Computed values

Crystal, Symmetry, System, Functional, Result, observed
Cu2Sb-type MnZnSb, P4/nmm, -, DFT-PBE, formation enthalpy -0.01 eV atom⁻¹, -
CsSrCl3, Pnma, -, DFT (r2SCAN), formation enthalpy -2.63 eV atom⁻¹, -
elemental gallium-I, -, -1% uniaxial strain along [100], DFT (r2SCAN), average volume per atom 19.1 A^3/atom, unstrained Ga (Cmce): volume 19.59 Å³/atom (diffraction)
Sn5I12, P312, -, hybrid DFT (HSE06), theoretical band-gap energy 0.81 eV, -
La4Ru3, I-43d, -, DFT (r2SCAN), Fermi velocity 1.97 10⁵ m/s, -
BST 50/50 (BaSrTi2O6), Pmm2, -, DFT (r2SCAN), high-frequency dielectric constant ε_∞ (r2SCAN) 5.52, "Ba0.5Sr0.5TiO3 (alloy, Pm-3m): electronic permittivity 5.72 (298 K, square of refractive index, film deposited at 40% OMR, refractive index squared)"
w-boron monoarsenide, -, -, PET-OMAD-S (machine-learned potential), average volume per atom 13.7 A^3/atom, BAs (F-43m): volume 13.63 Å³/atom (diffraction)
Tl4CdI2Br4, P4/mnc, -, r2SCAN+rVV10, average volume per atom 33.0 A^3/atom, -
Zr6RhSn2, P-62m, -, DFT (r2SCAN), average volume per atom 21.9 A^3/atom, -
Li3IrPd2, P-3m1, -, DFT (r2SCAN), average volume per atom 13.5 A^3/atom, -
Mn3Re2O12, R-3, -, DFT (r2SCAN), calculated density 6.82 g/cm3; E_hull (compound itself excluded from the hull) 68 meV per atom; E_coh per atom 5.30 eV atom⁻¹, -
NbMoB3, Cmcm, -, DFT-PBE, formation enthalpy -0.65 eV atom⁻¹, -
SrNi2B2N, I4/mmm, -, "phonons alone in r2SCAN, at 300 K", electron mean free path λ at 300 K (r2SCAN) 4.2 nm, -
monoclinic lanthanum orthoniobate, -, -, HSE06@PBE, theoretical band-gap energy 5.59 eV, "band gap 4.35 eV (monoclinic fergusonite, powder, UV-vis diffuse reflectance)"
In3AlAs4, P-4m2, on the lattice of In3AlP4, HSE06@PBE, theoretical band-gap energy 1.49 eV, -
LiMgPt, F-43m, -, DFT (r2SCAN), net magnetic moment μ 0.00 μB/atom, -